Calculated properties

| formula | symmetry | system | expt. | method | remark | result |
|---|---|---|---|---|---|---|
| tetragonal ScNb₂Rh₉ | P4/mmm | - | - | r2SCAN | - | formation enthalpy -0.60 eV per atom |
| orthorhombic perovskite SrZrO₃ | Pnma | (010)-oriented surface, O termination above Zr, from the bulk band edges | - | HSE06 | - | surface electron affinity 1.29 eV |
| hexagonal BiSF | P6₃mc | - | - | r2SCAN | - | calculated smallest valence-to-conduction band gap at the same k-point 2.260 eV |
| monoclinic BaBeNpS₄ | P2₁/m | - | - | HSE06 | - | calculated smallest valence-to-conduction band separation at the same k-point 1.35 eV |
| hexagonal MgZr₅Sb₃ | P6₃/mcm | - | - | r2SCAN | - | Im ε_inter at ħω = 0.5 eV 68; Im ε_inter at ħω = 0.75 eV 47; Im ε_inter at ħω = 1 eV 36; Im ε_inter at ħω = 1.25 eV 28; Im ε_inter at ħω = 1.5 eV 27; Im ε_inter at ħω = 2 eV 19 |
| orthorhombic ZnPt₃O₆ | Cmmm | - | - | HSE06 | - | calculated smallest valence-to-conduction band separation at the same k-point 1.28 eV; calculated energy gap including spin-orbit interaction 1.11 eV; calculated SOC-corrected minimum direct gap 1.12 eV |
| orthorhombic Cs₂HPO₃ | Pnma | - | - | r2SCAN | - | energy above the convex hull 0.0 meV atom⁻¹; E_coh 4.26 eV per atom; theoretical density 3.93 g/cm³ |
| Ru5CuAl6 | Immm | - | - | r2SCAN | - | minimum ruthenium–aluminum bond distance d_min 2.52 Å; minimum copper–aluminum bond distance d_min 2.64 Å |
| orthorhombic Zn₂SnO₄ (010) [spinel (110)]/cubic InP (110) stack | - | - | - | r²SCAN+rVV10 | - | ideal work of separation (W_sep) 1.71 J/m^2; d_min (film–substrate) 2.10 Å; interface dipole barrier -0.0460 eV |
| NaBNH5 | Pbca | - | - | r²SCAN+rVV10 | - | mean Na Bader volume 9.2 Å³; mean B Bader volume 3.0 Å³; mean N Bader volume 17.5 Å³; mean H Bader volume 8.2 Å³ |
| tetragonal Na₅CoO₂S | P4/mmm | - | - | r2SCAN | without LO-TO splitting | ω_max(Γ) 757 cm⁻¹ |
| monoclinic Ba₄RhAsBr₂ | P2/m | - | - | r²SCAN+rVV10 | - | DOS effective mass m_d* of the conduction band 1.3 mₑ; conduction band effective density of states N_c at room temperature 3.7e+19 per cm³; splitting between the lowest and second-lowest conduction bands 0.56 eV; effective mass (holes) 2.8 mₑ; effective hole mass for density of states calculations 3.1 mₑ; hole effective density of states (Nv) at room temperature 1.3e+20 per cm³ |
| tetragonal CuZn₂AlSe₄ | I4̄2m | zinc antisite on the aluminum site (Zn(Al)), in the growth regime where the defect forms most readily | - | r²SCAN with HSE06 band edges | - | ΔH_f (E_F = E_VBM + E_g/2) -0.01 eV |
| pyrochlore Lu₂Ti₂O₇ | - | (100)-oriented surface, half a layer of Lu₂Ti₂ termination above O | - | r2SCAN | - | unoccupied surface-state position below the conduction band edge 1.05 eV; mean of the two principal surface stresses (tension positive) -3.6 N/m |
| triclinic CuAg₃Au₂ | P1̄ | - | - | r2SCAN | - | n(Cu 3d) per atom summed over filled states 9.8; barycentre of the filled part of the Cu 3d band referenced to the Fermi energy -2.36 eV; n(Ag 4d) per atom summed over filled states 9.9; barycentre of the filled part of the Ag 4d band referenced to the Fermi energy -4.79 eV; n(Au 5d) per atom summed over filled states 9.8; barycentre of the filled part of the Au 5d band referenced to the Fermi energy -4.46 eV |
| orthorhombic La₆Mg₅In | Cmmm | - | - | r2SCAN | - | V/N 31.4 Å³ per atom |
| monoclinic La₂Rh₂In₃ | C2/m | - | - | r2SCAN | - | shear modulus μ 26.8 GPa; elastic modulus (E) 72.5 GPa; Poisson's ratio ν 0.35; theoretical density 8.38 g/cm³; bulk modulus under hydrostatic loading 80.8 GPa; universal anisotropy index A^U 2.1 |
| orthorhombic Y₂In₅Sn | Pbam | - | - | r2SCAN | - | lattice constant a 6.637 Å; lattice constant b 13.07 Å; lattice parameter c 4.596 Å |
| cubic CuFeCr₄Se₈ | F4̄3m | - | - | r2SCAN | - | single-axis rms displacement u_rms (Cu, 0 K) 0.048 Å; single-axis rms displacement u_rms (Fe, 0 K) 0.044 Å; single-axis rms displacement u_rms (Cr, 0 K) 0.043 Å; single-axis rms displacement u_rms (Se, 0 K) 0.040 Å |
| monoclinic Sr₂RhSbO₆ | P2₁/c | - | - | r2SCAN | - | effective mass of electrons 1.40 mₑ |
| α-SnO | P4/nmm | Na on Sn's site next to a vacancy of Sn | - | r2SCAN | - | E(d = 4.94 Å) − E(nearest pair) for q = -3 (lowest found) 0.06 eV |
| orthorhombic Cs₅BiO | Immm | - | - | r2SCAN | - | band gap E_g neglecting spin-orbit coupling (r2SCAN) 0.52 eV |
| monoclinic LuBr₃ | C2/m | - | LuBr3 (rhombohedral, R-3): density 5.17 g/cm³ | r²SCAN+rVV10 | - | energy above the convex hull 0.0 meV atom⁻¹; E_coh 4.32 eV per atom; theoretical density 5.27 g/cm³ |
| cubic Nb | Fd3̄m | - | Nb (Im-3m): volume 18.56 Å³/atom (diffraction) | OFR2 | - | V/N 18.4 Å³ per atom |